## tetragonal CsRbK₂Se₂ in #99
DFT (r2SCAN) results
volume per atom: 39 A^3/atom

## orthorhombic NbW in #38, uniaxial strain ε = -0.8% along [001]
DFT (PBEsol) results
volume per atom: 16 A^3/atom

## orthorhombic Pd₃SbTe in #26
DFT (r2SCAN) results
volume per atom: 21 A^3/atom

## monoclinic La₅Ag₂ in #15, spin-paired calculation
DFT (r2SCAN) results
volume per atom: 33 A^3/atom

## Zr5AlSn3 in P63/mcm
DFT (r2SCAN) results
volume per atom: 22 A^3/atom
lab value: volume = 21.16 Å³/atom (diffraction)

## CrSi2-type WAl₂
DFT (PBEsol) results
volume per atom: 15 A^3/atom

## C40 MoSi₂
DFT (PBEsol) results
volume per atom: 13 A^3/atom
lab value: MoSi2 (I4/mmm): volume = 13.42 Å³/atom (diffraction)

## monoclinic Sn₂S₃ in #12
optB86b-vdW results
volume per atom: 23 A^3/atom
lab value: Sn2S3 (Pnma): volume = 23.28 Å³/atom (diffraction)

## monoclinic Al₂VO₄ in #12
r2SCAN+U results
volume per atom: 10 A^3/atom

## SrAg2SnO4 in P2/c
DFT (r2SCAN) results
volume per atom: 16 A^3/atom

## tetragonal Ca₄PbTeSe₄ in #87
PET-OMAD-S (machine-learned potential) results
volume per atom: 27 A^3/atom

## hexagonal BI₃ in #176, external pressure of 6 GPa
rVV10 results
volume per atom: 29 A^3/atom
lab value: BI3 (P63/m) at ambient pressure: volume = 38.48 Å³/atom (diffraction)